{"compound": "Ag2BeO4", "space_group": "P4/nmm, #129", "method": "G₀W₀@r2SCAN", "one-shot GW band gap [eV]": 2.00}
{"compound": "weberite-type Tb3NbO7", "method": "G₀W₀@r2SCAN", "remark": "4f levels left out", "one-shot GW band gap [eV]": 4.85}
{"compound": "Mg2InSbN4", "space_group": "Pmn2_1, #31", "method": "G₀W₀@r2SCAN", "one-shot GW band gap [eV]": 2.55}
{"compound": "zircon DyVO4", "system": "atoms: as cut", "method": "G₀W₀@r2SCAN", "remark": "4f levels left out", "one-shot GW band gap [eV]": 5.21, "measured": "optical gap 3.72 eV (roughly, at an unstated temperature, by diffuse reflectance, on a polycrystal)"}